How well do first-principles methods describe Cu3Sn (Pmmn)?

Thermal expansion at 300 K: calculated: a learned potential, quasi-harmonic to first order, on a structure that the potential relaxed and DFT didn't 18.2 10⁻⁶/K | experiment: 19 10⁻⁶/K (polycrystal, 293 K, push-rod dilatometry from -50 to 200 C)
Heat capacity at 300 K: calculated: a learned potential, quasi-harmonic to first order, at constant pressure, on a structure that the potential relaxed and DFT didn't 100 J/(K mol Cu3Sn) | experiment: 101 J/(mol K) (heat capacity, orthorhombic Cu3Ti type)